Simulation summary

tetragonal CdCu2S4Si in I-42m, No. 121, negative charge carriers (e⁻) by HSE06 + SOC => 900 K Seebeck coefficient when doped to 1e+18 carriers per cubic centimeter -453 uV/K, 900 K Seebeck coefficient when doped to 1e+19 carriers per cubic centimeter -260 uV/K, 900 K Seebeck coefficient when doped to 1e+20 carriers per cubic centimeter -105 uV/K
tetragonal Li6N4W in P42/nmc, No. 137, negative charge carriers (e⁻) by r2SCAN + SOC => 300 K Seebeck coefficient when doped to 1e+18 carriers per cubic centimeter -640 uV/K, 300 K Seebeck coefficient when doped to 1e+19 carriers per cubic centimeter -442 uV/K, 300 K Seebeck coefficient when doped to 1e+20 carriers per cubic centimeter -249 uV/K, 300 K Seebeck coefficient when doped to 1e+21 carriers per cubic centimeter -98 uV/K
tetragonal PtRh2Ru in P4/mmm, No. 123 by DFT-LDA => density of states within about 0.2 eV of the Fermi energy 1.022 states/eV per atom, Fermi velocity averaged over the Fermi surface 4.935 10⁵ m/s
triclinic K4O4Sn in P-1, No. 2, Cl at the O position, 2i site at (0.13, 0.66, 0.58) by r2SCAN with HSE06 band edges => ZPL energy for hole capture by the 0 charge state 3.00 eV, relaxation energy E_rel (hole capture, initial charge 0) 1.71 eV, mean phonon energy Eph for capture of a hole by the 0 charge state 34 meV, lower bound on the electron–phonon coupling strength (Huang–Rhys S) for hole capture at defect charge 0 50.4, classical barrier height Eb for nonradiative h⁺ capture at q = 0 0.25 eV, Eem (radiative h⁺ capture, initial charge 0) 1.29 eV
SrAg2Se2 in C2/c by B1WC => calculated direct gap Eg,dir 1.539 eV
tetragonal BeSb2Si in I-42d, No. 122, negative charge carriers (e⁻) by r2SCAN + SOC (remark: The undoped crystal's own electrons and holes change the coefficient by 10 μV/K or more up to 10¹⁸ per cm³ at 600 K and up to 10¹⁹ at 900 K, and the second set's often at heavier doping and lower temperature too. Those values, of which some even have their sign reversed, hang on the gap, and on giving electrons and holes the same relaxation time. r2SCAN usually makes a gap too narrow. HSE06 gives these bands a gap of 0.73 eV) => (PF/τ)_max (300 K) 6.0 ×10¹⁰ W/(m K² s), (PF/τ)_max (600 K) 25 ×10¹⁰ W/(m K² s), (PF/τ)_max (900 K) 57 ×10¹⁰ W/(m K² s)
tetragonal Cl5CsK2Mn in I4/mcm, No. 140 by r2SCAN+U+rVV10 => Cs 5p orbital occupancy per atom 6.0, occupied Cs 5p band center relative to the valence band maximum -6.27 eV, K 3p orbital occupancy per atom 6.0, occupied K 3p band center relative to the valence band maximum -11.74 eV, Mn 3d orbital occupancy per atom 5.2, occupied Mn 3d band center relative to the valence band maximum -2.55 eV
rhombohedral Bi3Na3S8U in R-3m, No. 166 by r2SCAN+rVV10 shifted to the HSE06 gap => long-wavelength limit of the optical refractive index n∞ 2.54, electronic part of the relative permittivity (εel) 6.45, n(589 nm) 2.69, long-wavelength birefringence 0.244, optical anisotropy Δn (589 nm) 0.301, E_onset (direct absorption, α = 1/μm) 2.84 eV
Sr3ZnNiO6 in R-3c by r2SCAN+U => E_above_hull 0.0 meV per atom, mass density 5.68 g/cc
rhombohedral BiCa2O6Sc in R3, No. 146, sheared by +3.38% between the [0001] and [11-20] axes by G0W0+BSE => binding energy of the lowest Q = 0 exciton 0.913 eV, EX (lowest bright state) 3.872 eV, index of refraction n at a wavelength of 589 nm accounting for electron-hole attraction 2.090
tetragonal Ba2CMo2O5 in P4/mmm, No. 123 by MACE-MPA-0 (machine-learned potential) => lowest ω_opt(Γ) (< 0 if imaginary) 68.37 cm-1
amorphous Si66Al34 oxynitride with 64% N by r2SCAN meta-GGA (remark: a learned potential made the glass) => static relative permittivity εr 8.352
Si, interstitial P, growth conditions giving the lowest defect formation energy by r2SCAN with HSE06 band edges => energy of defect formation with the Fermi level at the gap centre 3.60 eV
orthorhombic Al4CoY in Pmma, No. 51, (211)-oriented surface, non-spin-polarized by r2SCAN meta-GGA => surface energy 1.5 J/m2
SrMg2(PO4)2 in P-3 by r2SCAN meta-GGA => ∂Eg/∂p 49.3 meV/GPa, calculated band gap volume deformation potential -4.02 eV, calculated aV (lowest direct gap) -4.02 eV, B 81.5 GPa
trigonal Pt3Sb2 in P-3m1, No. 164 by r2SCAN meta-GGA => L* (CIELAB colour) 80, a* 3, CIE 1976 b* coordinate 4, metric chroma C*ab 5
Mo2VSe6 in Cm, neutral Mo vacancy (site 2 of 2), 27-atom cell, from the pure elements by rVV10 => E_form 3.9 eV
orthorhombic CCuNS in Pbca, No. 61 by r2SCANh => calculated VBM–CBM gap 3.4 eV [measured: CCuNS (beta, hexagonal (rhombohedral), R3m): band gap = 3.6 eV (powder, UV-visible absorption)]
NiIrTe4 in P2/m by r2SCAN+rVV10 => absorption cross section per unit volume of a small sphere in water from 400 to 700 nm 18 μm²/μm³, absorption cross section per unit volume of a small sphere in water from 700 to 1350 nm 4.7 μm²/μm³
orthorhombic Ta7W in Cmmm, No. 65 by r2SCAN meta-GGA => lowest ω_opt(Γ) (< 0 if imaginary) 98.06 cm-1
amorphous Zr53Si47 oxide by r2SCAN+rVV10 (remark: a learned potential made the glass; this method failed its lab check; its conductivities tend to be low) => Allen-Feldman thermal conductivity at 100 K 0.397 W m-1 K-1, Allen-Feldman thermal conductivity at 150 K 0.540 W m-1 K-1, Allen-Feldman thermal conductivity at 200 K 0.640 W m-1 K-1, Allen-Feldman thermal conductivity at 250 K 0.711 W m-1 K-1, Allen-Feldman thermal conductivity at 400 K 0.835 W m-1 K-1, Allen-Feldman thermal conductivity at 500 K 0.878 W m-1 K-1
orthorhombic O5Se2Zn in Pbcn, No. 60, at a temperature of 600 K by r2SCAN meta-GGA => third-order anharmonic force in classically sampled thermal configurations as a percent of the harmonic force 22, 100 × τ_4ph⁻¹/τ_total⁻¹ for heat-carrying modes 19, coherence contribution to lattice thermal conductivity in percent 45
LaPtPb2Si in I4mm, -1.2% uniaxial strain along [110] by optB88-vdW => volume per atom 26 A^3/atom
orthorhombic AgKSe2Zn in Cmme, No. 67 by HSE06 hybrid DFT => calculated VBM–CBM gap 2.2 eV